We ran r2SCAN on Ga2AuNiLa (space group P4/nmm, #129) and found that its interband contribution to ε2 at 3 eV is 9.3 and its interband contribution to ε2 at 5 eV is 8.6.
When In3MnNa3S8 (space group R-3m, #166) is calculated with r2SCAN, the energy above the ground-state hull is 35 meV per atom, the cohesion energy is 3.49 eV/atom and the density is 3.71 g/cc.
We ran r2SCAN+rVV10 on nickel monoboride (010) on top of magnesium antimonate (100) and found that its minimum atom–atom distance between film and substrate is 1.38 Å and its interfacial dipole energy is -1.24 eV.
When MnCoFr2S4 (space group Fddd, #70) is calculated with r2SCAN+rVV10, the Vzz(Fr) is -8.22 ×10²¹ V/m², the Fr-site field-gradient asymmetry parameter is 0.61, the Vzz(Co) is -4.23 ×10²¹ V/m², the Co-site field-gradient asymmetry parameter is 0.17, the magnitude of the Co quadrupole coupling constant is 43.0 MHz and the highest ν_NQR(Co) is 9.19 MHz.
When Bi2Sr2O2Se3 (space group C2/m, #12) is calculated with r2SCAN + SOC, the VB spin splitting is 0.00 meV, the spin-splitting coefficient αVB is 0.00 eV Å, the spin-splitting energy ΔE (CB) is 0.00 meV and the conduction-band spin-splitting constant α is 0.00 eV Å.
When Ta2AgLaO7 (space group I-4m2, #119) is calculated with r2SCAN, the single-crystal elastic constant C11 is 293 GPa, the single-crystal elastic constant C12 is 35.3 GPa, the single-crystal elastic constant C13 is 76.6 GPa, the single-crystal elastic constant C33 is 121 GPa, the single-crystal elastic constant C44 is 7.4 GPa and the single-crystal elastic constant C66 is 65.8 GPa.
When GaTlLi2S4 (space group I-4, #82) is calculated with SOGGA, the me* is 0.33 m_0.
We ran r2SCAN on NiY4Se3 (space group Cmmm, #65) (remark: metallic, and in good metals electrons carry most of the heat) and found that its K/μ is 1.72, its compressional wave velocity is 4.74 km/s, its vt is 2.72 km/s, its average sound speed v_avg is 3.02 km/s, its TD is 312 K and its amorphous limit of the lattice thermal conductivity is 0.68 W/m-K.
We ran r2SCAN+rVV10 on Fm-3m Na2S(111) on P63mc PbI2(0001) and found that its work of separation is 0.232 J/m^2, its minimum atom–atom distance between film and substrate is 3.60 Å and its interfacial dipole energy is -0.311 eV.
When Ga4PtRu3 (space group Pmmm, #47) is calculated with r2SCAN, the compression modulus is 219 GPa.
We ran r2SCAN on Zr9Co2S6 (space group P-62m, #189) and found that its largest local moment is 1.00 Bohr magnetons, its magnetization is 0.00 T, its Fermi-level spin polarization magnitude is 0.00 % and its energetic preference for ferromagnetism over the lowest-lying alternative ordering is -20 meV per magnetic atom.
We ran r2SCAN+rVV10 on Cd4CoPo5 (space group I-4, #82) and found that its magnitude of ms(Co) with SOC is 2.27 Bohr magnetons.
We ran PBEsol on TaGaBa2O6 (space group Fm-3m, #225) and found that its modulus of rigidity (Hill average) is 90.41 GPa, its modulus of elasticity (Hill average) is 230.3 GPa, its C11 is 257.1 GPa, its C12 is 125.5 GPa and its C44 is 111.8 GPa.
We ran PET-OMat-S (machine-learned potential) on cobalt diselenide (space group Fd-3m, #227) and found that its ΔHf is -0.26 eV/atom. In the lab, CoSe2 (Pa-3) shows a formation enthalpy of -105.5 kJ/mol (298.15 K, selected mean of calorimetric and electrochemical cell values).
We ran r2SCAN on PdRhNiSc (space group Pmmm, #47) and found that its ε′(633 nm) is 8.7 and its imaginary permittivity ε″ at 633 nm is 21.
We ran r2SCAN+rVV10 on lead selenide (110) on top of arsenic triselenide (010) and found that its work of separation is 0.39 J/m^2, its minimum atom–atom distance between film and substrate is 3.37 Å and its interfacial dipole energy is 0.18 eV.
We ran PBEsol on Al5Ir2Ti (space group I4/mmm, #139) and found that its theoretical VBM–CBM gap is 0.00 eV.
When CoLa2Sr (space group R-3m, #166) is calculated with r2SCAN, the bulk modulus of elasticity is 20.7 GPa.
When zinc selenide (space group P6422, #181) is calculated with r2SCAN, the cell volume per atom is 20.6 A^3/atom. When ZnSe (F-43m) is measured, the volume is 22.55 Å³/atom (diffraction).
We ran r2SCAN on AgCd2(BO3)2 (space group P-1) and found that its total magnetic moment per atom is 0.00 μ_B/atom.
When BiBaNa (space group P-62m, #189) (600 K) is calculated with r2SCAN+rVV10, the single-grain lattice thermal conductivity κl (a axis, 100 nm grain) is 0.69 W/m-K, the lattice thermal conductivity κL of an individual 100 nm crystallite along the b axis is 0.69 W/m-K and the κL along c in a single 100 nm grain is 0.93 W/m-K.
We ran r2SCAN+rVV10 on ZrTiO4 (space group P2/c) and found that its density is 4.40 g/cc, its ΔE vs. competing phases is 72 meV per atom and its cohesion energy is 7.24 eV/atom. In the lab, ZrTiO4 (orthorhombic, Pbcn) shows a density of 5.15 g/cm³ (theoretical density from unit cell).
We ran PBEsol on Sc4Po3Te (space group Pm-3m, #221) and found that its compression modulus is 63 GPa.
When Nb2YLaO2N4 (space group Pmc21, #26) is calculated with HSE06, the theoretical minimum direct energy gap is 2.47 eV, the theoretical E_gap with SO coupling is 2.26 eV, the density is 6.53 g/cc and the ΔE vs. competing phases is 48 meV per atom.